DFT results

Crystal; Space group; Case; Method; Remark; Result
IrCo₄; Imma; -; r2SCAN; -; ΔHf 0.04 eV per atom
wurtzite InP; P63mc; Sn on In's site, in the growth that favours it most; r²SCAN+rVV10 with HSE06 band edges; -; defect formation energy at mid-gap 0.04 eV
CoNi5Zn4; P4/mmm; -; r²SCAN+SOC; -; "Co orbital magnetic moment (spin quantization axis along c) 0.085 μB; orbital moment μL of Co for spins parallel to the a axis 0.078 μB"
Mn₄ZrLa; F4̄3m; 1 + 1 superlattice; PBEsol; -; calculated energy gap 0.00 eV
In₃La₂Ba; P4/mmm; -; r2SCAN; -; "plasma energy ħω_p 3.35 eV; r.m.s. Fermi speed 4.30 ×10⁵ m/s; ρλ 26.0 ×10⁻¹⁶ Ω m²; lowest Drude plasma frequency 2.78 eV; largest intraband plasma frequency 3.61 eV; resistivity–mean free path product along the best axis 20.8 ×10⁻¹⁶ Ω m²"
neodymium(III) bromide; Cmcm; -; r²SCAN+rVV10; -; "highest lattice vibrational frequency 197 cm^-1; highest long-wavelength LO phonon frequency ωLO 197 cm^-1; DOS-weighted average phonon frequency ωav 113 cm^-1; Debye temp. (from avg. phonon frequency) 216 K; max. phononic bandgap width 0 cm^-1; ZPVE 21.0 meV per atom"
CsTa3O6(SeO3)2; P-3m1; N on O's site, site 6i at 0.49 0.51 0.82, in the growth that favours it most; r²SCAN with HSE06 band edges; further charges may be stable; defect formation energy at mid-gap 3.81 eV
wurtzite zinc(II) oxide; P6₃mc; complex of Zn-site Cu and Zn-site In; HSE06; shallow levels aren't counted; "upper limit of the stable charge-state range 1 e; minimum stable defect charge q 0 e"
P6₃mc ZnO (0001)B grown on R3m MoS₂ (0001), coincidence cell 2; -; -; r²SCAN+rVV10 with HSE06 band edges; -; "VBO (film relative to the substrate) 0.0682 eV; CBO (film relative to the substrate) 1.18 eV"
Pa₃Rb₄Si₄O₁₇; C2/m; -; HSE06; -; calculated energy gap 0.45 eV
Sr2Ni12P7; P-6; -; r2SCAN; -; "Ni–P nearest-neighbor distance 2.14 Å; Sr–P nearest-neighbor distance 2.93 Å"
Co₂Nb₃Si; Fd3̄m; no spin; r2SCAN; -; "G 68.7 GPa; Young's modulus of elasticity 186 GPa"
YWC2; Pnma; -; r2SCAN; -; worst-axis ρ0λ 34.1 ×10⁻¹⁶ Ω m²
La2YScS6; P21/c; -; r2SCAN; -; "G 33.4 GPa; Young's modulus of elasticity 87.1 GPa; Poisson ratio (ν) 0.30; crystallographic density Dx 4.16 g/cm³; bulk modulus (K) 72.6 GPa; elastic anisotropy (universal index) 0.41"
Mo₂TaTi₂(112̄0); R3̄m; -; r2SCAN; on (11−20), with the saddle 0.74 eV below the gas; energy barrier for dissociating gaseous H₂O on the surface (r²SCAN) 0.00 eV
Ru₄FeTa₃; Pmmm; -; r2SCAN; -; "EFG tensor eigenvalue Vzz for Fe 5.92 ×10²¹ V/m²; electric field gradient asymmetry η at the iron nucleus 0.74"
Pt₃Y₅; P6₃/mcm; -; r2SCAN; -; B 80 GPa
Fm3̄m Li₂Te (110) grown on Fm3̄m CrN (100); -; -; r²SCAN+rVV10 with HSE06 band edges; -; "VBO (film relative to the substrate) -0.35 eV; CBO (film relative to the substrate) 0.95 eV"
pyrochlore thulium stannate; -; -; r2SCAN; -; me* 0.36 m_e
mullite-type Mn₂BiO₅; -; -; revPBE+D3; "D3 may have made this false; in its own antiferromagnetic order"; magnetic moment per atom 0.00 Bohr magnetons per atom
Be₃TeSe₂(100); Imm2; -; r²SCAN+rVV10; -; γ_surf 0.61 J/m^2
BiAu₄Sb; Amm2; -; r2SCAN; -; "distance between nearest gold atoms 2.84 Å; Au–Sb nearest-neighbor distance 2.85 Å; Au–Bi nearest-neighbor distance 2.96 Å"
monolayer α-In₂Se₃ (tetrahedral In down)/Td-WTe₂; -; -; r²SCAN+rVV10 with HSE06 band edges; this method failed a lab check: a barrier's change between two contacts, against spectra; "electron barrier height 0.80 eV; hole barrier height 0.738 eV"
AlLu; Pbcm; -; r2SCAN; -; "elastic constant C44 46.9 GPa; elastic constant C55 38.2 GPa; elastic constant C66 56.8 GPa"
SrSCl; Immm; -; an estimate of Ce³⁺'s light (r²SCAN+U ΔSCF and a learned potential's force constants, scaled to measurement); -; estimated Ce³⁺ 5d→4f emission energy 2.60 eV
ordered RhBiSe₀.₇₅S₀.₂₅; R3; +1.6% uniaxial strain along [11-20]; optB88-vdW; -; calculated energy gap 0.16 eV
Cu₆PdSr₂Si; R3̄m; -; r2SCAN; -; "L* (CIELAB colour) 81; CIELAB a* 1; CIELAB b* 4; C* value in CIELAB color space 5"
AuNb₄Ta₃; Pmmm; -; r2SCAN; -; "elastic constant C11 268 GPa; elastic constant C12 157 GPa; elastic constant C13 158 GPa; elastic constant C22 252 GPa; elastic constant C23 144 GPa; elastic constant C33 295 GPa"
ordered Mg₀.₇₅Zn₀.₂₅O(110); P4/mmm; Mg₃ZnO₄ termination above Mg₃ZnO₄, from the bulk band edges; r2SCAN; -; CBM depth below vacuum 1.31 eV
TlKF₂; P2₁/m; -; r2SCAN; -; me* 0.52 m_e
SeO2; P212121; -; r²SCAN+rVV10 and r²SCAN; -; "Fröhlich α (electrons) 3.59; electron polaron binding energy 201 meV; polaron-renormalized electron effective mass 4.5 m_e; average LO phonon energy 54 meV"
half-Heusler PtLuSb; -; temperature: 300, bands: hse06, doping: 19; Boltzmann transport at a constant relaxation time (r²SCAN's bands fitted to HSE06's, with spin-orbit coupling); -; "Seebeck coefficient at room temperature and an electron concentration of 10¹⁹ cm⁻³ in the constant relaxation time approximation -58 μV K⁻¹; transport effective mass at an electron density of 10¹⁹ cm⁻³ and 300 K 0.15 m_e; Fermi surface complexity factor at an electron concentration of 10¹⁹ cm⁻³ and 300 K 0.5; power factor S²σ at optimal electron doping at room temperature for a relaxation time of 10 fs 22.3 μW/(cm K²); peak thermoelectric power factor (PF) for electrons along the most favorable axis at room temperature with a constant relaxation time of 10 fs 22.3 μW/(cm K²); n-type power factor anisotropy at room temperature (best-axis peak over worst-axis value at the same doping) 1.0"